First-principles data

Ru2Pt (P-6m2); r²SCAN; lowest optical phonon at the zone centre (negative if imaginary): 63.24 cm⁻¹
CuLa$_2$LiO$_2$Se$_2$ (P$\bar{4}$m2), lattice parameters set to LiLa$_2$CuO$_2$S$_2$ values; GGA-PBEsol; lowest optical phonon at the zone centre (negative if imaginary): 88.11 cm⁻¹; mean electronic relative permittivity: 7.275; long-wavelength refractive index (mean over directions): 2.697
Y4AsTeSe2 (P2/m); r²SCAN+rVV10; electrons per atom (filled shells, Y 4d): 2.2; electrons per atom (filled shells, As 4s): 1.5; band centre from the Fermi level (filled shells, As 4s): -11.58 eV; electrons per atom (filled shells, As 4p): 3.9; band centre from the Fermi level (filled shells, As 4p): -3.45 eV; electrons per atom (filled shells, Te 5s): 1.6
rhombohedral AlLaO$_3$ (R$\bar{3}$c), structure relaxed at the r²SCAN level; RPA; bulk modulus: 199 GPa [lab value: bulk modulus 177 GPa (rhombohedral perovskite, XRD)]
AcCoF6 (C2/m); r²SCAN+U; volume: 12.9 Å³/atom
CuPt$_2$Co (Cmmm); r²SCAN; calculated band gap: 0.00 eV
LuNiGe3 (Cmmm); r²SCAN; resistivity times mean free path along worst axis: 52.4 ×10⁻¹⁶ Ω m²
Bi$_2$Sb$_2$S$_3$ (R$\bar{3}$m); rVV10; elastic constant C44: 25.06 GPa; Poisson's ratio (Hill average): 0.274
Hg$_2$NaKBr$_6$ (R$\bar{3}$); r²SCAN+rVV10; hole mass (in the ab plane): 1.7 m_e; hole mass (along c): 10 m_e
C$_5$H$_5$Br$_5$ (P2$_1$/c); r²SCAN+rVV10; mean Bader charge (C): 0.00 e; mean Bader charge (H): 0.12 e; mean Bader charge (Br): -0.12 e
Ba3Fe2CuO8 (Pmmm); GGA-PBEsol; volume: 12.7 Å³/atom
GaPt$_4$Si (P4/mmm); r²SCAN; states at the Fermi level: 0.14 per eV per atom